Simulation summary

At the HSE06 level, L10 NiPt (remark: without LO-TO splitting) shows a maximum zone-center phonon frequency (no LO-TO splitting) of 225 cm-1.
At the PBEsol level, cesium sodium bromide (CsNaBr2) (P4/nmm, #129) (remark: without LO-TO splitting) shows a maximum zone-center phonon frequency (no LO-TO splitting) of 203 cm-1.
According to r²SCAN, Cu2ZnSiSe2S2 (Fmm2) (remark: without LO-TO splitting) has a maximum zone-center phonon frequency (no LO-TO splitting) of 458 cm-1.
At the r²SCAN level, barium silicide (BaSi2) (P6/mmm, #191) (remark: without LO-TO splitting) shows a maximum zone-center phonon frequency (no LO-TO splitting) of 428 cm-1. When BaSi2 (orthorhombic, Pnma) is measured, the highest zone-centre phonon is 486 cm⁻¹ (film, Raman microscopy).
At the MACE-MPA-0 (machine-learned potential) level, gallium oxide (Ga6O) (R-3m, #166) (remark: without LO-TO splitting) shows a maximum zone-center phonon frequency (no LO-TO splitting) of 506 cm-1.
According to r²SCAN, NaAlH4 (Cmcm) (on the lattice of NaGaH4) (remark: without LO-TO splitting) has a maximum zone-center phonon frequency (no LO-TO splitting) of 1868 cm-1. In the lab, unstrained NaAlH4 (I41/a) shows a highest zone-centre phonon of 1762 cm⁻¹ (Raman).
According to HSE06, L12 Au3Cu (under biaxial strain of -2% in the (110) plane) (remark: without LO-TO splitting) has a maximum zone-center phonon frequency (no LO-TO splitting) of 168 cm-1.
At the PET-OMat-S (machine-learned potential) level, CaEr2S3 (P-3m1) (remark: without LO-TO splitting) shows a maximum zone-center phonon frequency (no LO-TO splitting) of 302 cm-1.
At the r²SCAN level, ScTiO (P4/nmm) (remark: has imaginary modes; without LO-TO splitting) shows a maximum zone-center phonon frequency (no LO-TO splitting) of 426 cm-1.
According to r2SCAN+rVV10, AgBiP2Se6 (R-3, #148) (remark: without LO-TO splitting) has a maximum zone-center phonon frequency (no LO-TO splitting) of 454 cm-1. When it is measured, the highest zone-centre phonon is 461 cm⁻¹ (300 K, micro-Raman).
According to PET-OMat-S (machine-learned potential), the Ba-Mg-Au-Ga compound BaMgAu2Ga (I-4m2, #119) (remark: without LO-TO splitting) has a maximum zone-center phonon frequency (no LO-TO splitting) of 218 cm-1.
At the r2SCAN+rVV10 level, MnPSe4 (C2/m, #12) (remark: without LO-TO splitting) shows a maximum zone-center phonon frequency (no LO-TO splitting) of 374 cm-1.
According to rigid-ion Morse (force field), magnesium zinc oxide (Mg6ZnO7) (I4/mmm, #139) (remark: without LO-TO splitting) has a maximum zone-center phonon frequency (no LO-TO splitting) of 699 cm-1.
According to PBEsol, hafnium nickel silicide (HfNiSi) (Pnma, #62) (remark: without LO-TO splitting) has a maximum zone-center phonon frequency (no LO-TO splitting) of 407 cm-1.
According to MACE-MPA-0 (machine-learned potential), Hf4CO3 (P4/mmm) (remark: without LO-TO splitting) has a maximum zone-center phonon frequency (no LO-TO splitting) of 447 cm-1.
According to HSE06, tantalum cobalt boride (TaCo2B2) (I4/mmm, #139) (under biaxial strain of -1.5% in the (110) plane) (remark: without LO-TO splitting) has a maximum zone-center phonon frequency (no LO-TO splitting) of 702 cm-1.